Computed values

Nb$_5$Ti (Cmmm); r2SCAN; G-modulus: 32 GPa; tensile modulus: 90 GPa
Rh$_4$MnMg$_3$ (Pmmm); r2SCAN; G-modulus: 72 GPa; tensile modulus: 184 GPa
Zr4GeAs7 (Pm); r2SCAN; G-modulus: 77.2 GPa; tensile modulus: 190 GPa; Poisson's ratio ν: 0.23; density ρ: 6.96 g/cc; bulk modulus of elasticity: 117 GPa; universal anisotropy index A^U: 0.16
SnIrCoTi (F$\bar{4}$3m); r2SCAN; G-modulus: 71.6 GPa; tensile modulus: 191 GPa; Poisson's ratio ν: 0.34; density ρ: 11.4 g/cc; bulk modulus of elasticity: 195 GPa; universal anisotropy index A^U: 1.4
Bi$_2$Sn$_2$La$_5$ (Cmce); r2SCAN; G-modulus: 23 GPa; tensile modulus: 59 GPa
AuCoS$_2$ (P6$_3$/mmc); r2SCAN; G-modulus: 48.1 GPa; tensile modulus: 127 GPa; Poisson's ratio ν: 0.32; density ρ: 7.89 g/cc; bulk modulus of elasticity: 109 GPa; universal anisotropy index A^U: 2.1
V$_2$OF$_4$ (C2/c); r2SCAN+U; G-modulus: 43.9 GPa; tensile modulus: 113 GPa; Poisson's ratio ν: 0.28; density ρ: 3.93 g/cc; bulk modulus of elasticity: 80.5 GPa; universal anisotropy index A^U: 1.7
Zn$_4$Pt$_2$Y (P4$_2$/mnm); r2SCAN; G-modulus: 30 GPa; tensile modulus: 83 GPa
Mg$_4$P$_6$N$_{12}$Te (P1); r2SCAN; G-modulus: 77 GPa; tensile modulus: 188 GPa
CaCu$_3$Ti$_4$O$_{12}$ (calcium copper titanate) (Im$\bar{3}$); r2SCAN; G-modulus: 123 GPa; tensile modulus: 312 GPa; Poisson's ratio ν: 0.27; density ρ: 5.06 g/cc; bulk modulus of elasticity: 228 GPa; universal anisotropy index A^U: 0.09; vs experiment: Young's modulus 256 GPa (powder, instrumented indentation), bulk modulus 212 GPa (powder, energy-dispersive X-ray diffraction to 46 GPa at room temperature)
MnPSe$_3$ (manganese phosphorus triselenide) (C2/m); r2SCAN+rVV10; G-modulus: 16.9 GPa; tensile modulus: 42.4 GPa; Poisson's ratio ν: 0.26; density ρ: 4.54 g/cc; bulk modulus of elasticity: 24.6 GPa; universal anisotropy index A^U: 3.6; vs experiment: MnPSe3 (R-3): bulk modulus 35 GPa (powder, high-pressure XRD equation of state)
Ga$_3$CuPd$_4$Sr$_2$ (P$\bar{4}$m2); r2SCAN; G-modulus: 18.5 GPa; tensile modulus: 51.9 GPa; Poisson's ratio ν: 0.40; density ρ: 7.42 g/cc; bulk modulus of elasticity: 87.6 GPa; universal anisotropy index A^U: 1.4
AlZnAu$_2$Mg (P3m1); r2SCAN; G-modulus: 40.5 GPa; tensile modulus: 107 GPa; Poisson's ratio ν: 0.32; density ρ: 9.43 g/cc; bulk modulus of elasticity: 98.8 GPa; universal anisotropy index A^U: 0.53
HgCuAgSiS$_4$ (I$\bar{4}$); r2SCAN; G-modulus: 22 GPa; tensile modulus: 61 GPa
Ti$_2$ZrSb (Cmcm); PBEsol; G-modulus: 46 GPa; tensile modulus: 124 GPa
BaMgSiS4 (P21/m); r2SCAN; G-modulus: 20.6 GPa; tensile modulus: 51.9 GPa; Poisson's ratio ν: 0.26; density ρ: 3.17 g/cc; bulk modulus of elasticity: 35.3 GPa; universal anisotropy index A^U: 0.81
ScSiO2N (C2/m); r2SCAN; G-modulus: 95 GPa; tensile modulus: 243 GPa
Cr2SnTeO8 (Cmmm); r2SCAN+U; G-modulus: 113 GPa; tensile modulus: 289 GPa; Poisson's ratio ν: 0.28; density ρ: 6.09 g/cc; bulk modulus of elasticity: 212 GPa; universal anisotropy index A^U: 1.5
CrFeTeO$_6$ (P$\bar{4}$2$_1$m); r2SCAN+U; G-modulus: 108 GPa; tensile modulus: 278 GPa
caoxite (CaC$_2$O$_4$·3H$_2$O); r2SCAN+rVV10; G-modulus: 13.6 GPa; tensile modulus: 35.4 GPa; Poisson's ratio ν: 0.31; density ρ: 1.96 g/cc; bulk modulus of elasticity: 26.5 GPa; universal anisotropy index A^U: 3.0
Y4Al3 (P6/mmm); r2SCAN; G-modulus: 42.4 GPa; tensile modulus: 104 GPa; Poisson's ratio ν: 0.22; density ρ: 4.23 g/cc; bulk modulus of elasticity: 62.4 GPa; universal anisotropy index A^U: 0.03
TiAl$_2$Ca$_3$O$_8$ (P2$_1$); r2SCAN; G-modulus: 89.9 GPa; tensile modulus: 228 GPa; Poisson's ratio ν: 0.27; density ρ: 3.68 g/cc; bulk modulus of elasticity: 163 GPa; universal anisotropy index A^U: 0.19
Ir$_6$CoCr (P$\bar{6}$m2); r2SCAN; G-modulus: 158 GPa; tensile modulus: 405 GPa; Poisson's ratio ν: 0.28; density ρ: 19.2 g/cc; bulk modulus of elasticity: 311 GPa; universal anisotropy index A^U: 0.27
Ti45Se16 (C2/m); r2SCAN; G-modulus: 69.8 GPa; tensile modulus: 177 GPa; Poisson's ratio ν: 0.27; density ρ: 5.65 g/cc; bulk modulus of elasticity: 128 GPa; universal anisotropy index A^U: 0.20